Calculated properties

Task: estimate the hybrid DFT (HSE06) result for Sr2IrGe (strontium iridium germanide) [R3m, No. 160] (fixed Sr2NiGe cell).
Answer: density of states within about 0.2 eV of the Fermi level 0.699 states/eV per atom and mean Fermi velocity 4.640 10⁵ m/s

Q: What does r2SCAN+rVV10 give for CsK2SnTe3 (cesium potassium tin telluride) [P21/c, No. 14]?
A: The volume is 42 Å³/atom.

Task: estimate the DFT (r2SCAN) result for Y11Nb3O24 [P1] (remark: signs depend on the cell's orientation).
Answer: Pockels coefficient (r33) 3.14 pm/V, Pockels coefficient (r43) 2.45 pm/V, Pockels coefficient (r32) 2.11 pm/V, Pockels coefficient (r41) -1.65 pm/V, Pockels coefficient (r11) -1.37 pm/V and Pockels coefficient (r22) 1.31 pm/V

Q: What does PET-MAD-S 1.6 (machine-learned potential) give for thortveitite-type indium disilicate?
A: The volume is 12 Å³/atom.
When In2Si2O7 (C2/m) is measured, the volume is 11.89 Å³/atom (300 K, diffraction).

Q: What does DFT (r2SCAN) give for intermetallic Fe3Co2 [R-3m, No. 166]?
A: The density is 8.32 g/cm³, the energy above competing phases is 3 meV/atom, the cohesive energy is 4.88 eV/atom and the states at Fermi level is 0.17 per eV per atom.

Task: estimate the DFT (r2SCAN) result for MgMnCr4Se8 (magnesium manganese chromium selenide) [F-43m, No. 216] (600 K).
Answer: cubic forces at classical thermal displacements percent of harmonic 24, four phonon percent of heat carrying phonons scattering 9 and tunnelling percent of conductivity 4

Q: What does r2SCAN+U give for V2SiO4 [Fd-3m, No. 227]?
A: The elastic constant (C11) is 384 GPa, the elastic constant (C12) is 114 GPa and the elastic constant (C44) is 94.6 GPa.

Q: What does DFT-PBEsol give for bcc tantalum (shear strain of +3.38% between the [001] and [110] directions)?
A: The density of states within about 0.2 eV of the Fermi level is 1.350 states/eV per atom, the mean Fermi velocity is 5.968 10⁵ m/s, the energy relative to the unstrained cell is 5.222 meV/atom and the shear stress is 2.586 GPa.

Task: estimate the PET-MAD-S 1.6 (machine-learned potential) result for Ca2Au2Cd3 [C2/m].
Answer: bulk modulus 56 GPa

Q: What does r2SCAN+rVV10 give for NaTl2AlBr6 [P-3m1]?
A: The quadrupole coupling size (Br) is 136 MHz and the highest NQR line (Br) is 69.0 MHz.

Task: estimate the DFT (r2SCAN) result for ScMnFeSi2 (scandium manganese iron silicide) [I-4m2, No. 119].
Answer: plasma frequency 3.56 eV, rms Fermi velocity 4.14 ×10⁵ m/s, resistivity times mean free path 18.1 ×10⁻¹⁶ Ω m², lowest plasma frequency 3.05 eV, highest plasma frequency 4.41 eV and resistivity times mean free path along best axis 13.9 ×10⁻¹⁶ Ω m²

Task: estimate the PET-OMat-S (machine-learned potential) result for Li3TaSe2Te2 [Cmm2, No. 35] (uniaxial strain ε = +1.5% along [010]).
Answer: energy relative to the unstrained cell 0.245 meV/atom and uniaxial stress, positive in tension 0.159 GPa

Q: What does r2SCAN with HSE06 band edges give for H at an interstitial site in Ba2CaC6O6N6 [R-3, No. 148] (at the allowed chemical potentials that minimize its formation energy)?
A: The formation energy with Fermi level in mid gap is 1.04 eV.

Q: What does r2SCAN+rVV10 give for C7H3KN2O6 [C2/c]?
A: The gap slope with pressure is -33.1 meV/GPa, the theoretical gap slope with log volume is 0.53 eV, the theoretical least direct gap slope with log volume is 0.52 eV and the hydrostatic bulk modulus is 16.0 GPa.

Task: estimate the Tersoff (force field) result for Si3Ge4 [C2/m, No. 12].
Answer: volume 21 Å³/atom

Task: estimate the DFT (r2SCAN) result for intermetallic Pd6Cu5Al [Cmmm, No. 65].
Answer: states at the Fermi level per eV per atom of its element (Pd 4d) 0.14, states at the Fermi level per eV per atom of its element (Cu 3d) 0.14 and states at the Fermi level per eV per atom of its element (Al 3p) 0.27

Q: What does r2SCAN with HSE06 band edges give for a native F interstitial in scandium fluoride (ScF3) [Pm-3m, No. 221] (at the allowed chemical potentials that minimize its formation energy)?
A: The formation energy with Fermi level at valence band top (charge +1) is 0.77 eV, the formation energy with Fermi level at valence band top (charge 0) is 1.86 eV and the formation energy with Fermi level at valence band top (charge -1) is 4.29 eV.

Q: What does r2SCAN+U give for dysprosium orthoferrite (DyFeO3) [Pnma, No. 62]?
A: The bulk modulus is 197 GPa.

Q: What does hybrid DFT (HSE06) give for Fr2RbCuF6 (francium rubidium copper fluoride) [Fm-3m, No. 225]?
A: The theoretical least direct gap is 4.30 eV and the theoretical band gap with spin-orbit coupling is 4.29 eV.

Q: What does DFT (r2SCAN) give for Sc8GeAs3Se4 [R-3m]?
A: The volume is 21 Å³/atom.

Task: estimate the DFT (r2SCAN) result for Sr2Zn(SeO3)3 [P-1, No. 2].
Answer: field gradient Vzz (Zn) 1.72 ×10²¹ V/m², field gradient's asymmetry (Zn) 0.80, quadrupole coupling size (Zn) 5.07 MHz and highest NQR line (Zn) 1.39 MHz

Q: What does a thermal average over PBEsol's bands (fitted to HSE06's, with spin-orbit coupling) give for FeSi-type RuSi [P213]?
A: The electrons' conductivity mass on HSE06's bands is 2.092 mₑ.

Task: estimate the DFT-PBEsol result for CuAu-ordered GaAlN2 (at a pressure of 12 GPa) (remark: without LO-TO splitting).
Answer: highest zone-center phonon 734 cm-1

Task: estimate the r2SCAN+rVV10 result for C10H12Br2O4 [P21/c, No. 14].
Answer: electron mass (along c) 1.8 m_e and electron mass (along b) 6.7 m_e